DFT results

At the r2SCAN meta-GGA level, RuNiSe4 (space group P2_1/c, no. 14) shows a bulk modulus of 106 GPa.
According to r²SCAN+rVV10, YLa2SrSe4 (space group P2/m, no. 10) has a bulk modulus of 70 GPa.
According to rev-vdW-DF2, half-Heusler titanium nickel tin has a bulk modulus of 130 GPa. Measurements on it find a bulk modulus of 124.9 GPa.
At the PET-OMat-S (machine-learned potential) level, HgCd4Se2Te3 (space group Imm2, no. 44) shows a bulk modulus of 38 GPa.